trigonal Al2InP3 (space group P3m1)
functional: HSE03
calculated smallest direct gap: 2.564 eV

tetragonal GaPd5Sb (space group P4/mmm)
functional: r2SCAN meta-GGA
resistivity times mean free path along worst axis: 39.2 ×10⁻¹⁶ Ω m²

rhombohedral SmOF (space group R-3m), N-on-O substitution (N_O)
functional: r2SCAN with HSE06 band edges
remark: further charges may be stable
zero phonon line (electron capture at charge 0): 3.92 eV
relaxation energy (electron capture at charge 0): 1.14 eV
mean phonon energy (electron capture at charge 0): 45 meV
lower bound on the Huang Rhys factor (electron capture at charge 0): 25.6
classical barrier to nonradiative capture (electron capture at charge 0): 1.69 eV
emission peak if radiative (electron capture at charge 0): 2.78 eV

monoclinic MoTaS2Te2 (space group Pm)
functional: rVV10
formation energy: -0.61 eV/atom

tetragonal ZnSr4 (space group I4/m)
functional: r2SCAN meta-GGA
cohesive energy: 1.78 eV/atom
density: 3.09 g/cm³

triclinic VCsOBrCl3 (space group P1)
functional: DFT (PBEsol)
remark: without LO-TO splitting
highest zone-center phonon frequency: 1043 cm-1

brannerite-type MgV2O6 (space group C2/m)
functional: r2SCAN+rVV10
electrons per atom (filled shells, V 3d): 2.9
band centre from the valence band top (filled shells, V 3d): -3.26 eV
electrons per atom (filled shells, O 2p): 4.8
band centre from the valence band top (filled shells, O 2p): -2.27 eV

orthorhombic MoPr3O7 (space group P212121)
functional: r2SCAN+U
remark: 4f levels left out
energy above hull: 0.0 meV/atom
density: 6.49 g/cm³
net moment without 4f moments: 0.00 μB per formula unit

MgHgSe2 (space group P-4m2), Li on Mg's site, in the growth that favours it most
functional: r2SCAN+rVV10 with HSE06 band edges
formation energy with Fermi level at valence band top (charge +1): 0.64 eV
formation energy with Fermi level at valence band top (charge -1): 1.15 eV

tetragonal In3Ru (space group P42/mnm)
functional: r2SCAN+D3
lattice constant a: 6.996 Å
lattice constant c: 7.248 Å
experimental value: a = 7.003, c = 7.247 Å (diffraction)

rock-salt TaC (space group Fm-3m), -1.6% equibiaxial strain in (110)
functional: PET-OMat-S (machine-learned potential)
volume: 11.0 Å³/atom
experimental value: unstrained TaC (Fm-3m): volume 11.04 Å³/atom (diffraction)

monoclinic TcNp2Na3N6 (space group C2/m)
functional: r2SCAN meta-GGA
cohesive energy: 4.74 eV/atom
density: 7.52 g/cm³
formation energy with spin-orbit coupling: -0.866 eV/atom

monoclinic V2HfSnS8 (space group P2/m)
functional: rVV10
remark: without LO-TO splitting
highest zone-center phonon frequency: 332 cm-1

monoclinic FrAsH (space group C2/m)
functional: r2SCAN+rVV10
energy above hull: 0.0 meV/atom
density: 5.69 g/cm³
formation energy with spin-orbit coupling: -0.385 eV/atom

rhombohedral Cr8Mn3ZnS16 (space group R3m), at T = 300 K
functional: r2SCAN meta-GGA
median free path (heat carriers): 150 nm
median speed (heat carriers): 3.1 km/s
median lifetime (heat carriers): 37 ps

tetragonal PdPt7Ge2Bi2 (space group I4/mmm)
functional: r2SCAN meta-GGA
reflectance (450 nm): 62 %
reflectance (550 nm): 66 %
reflectance (633 nm): 69 %
reflectance (650 nm): 70 %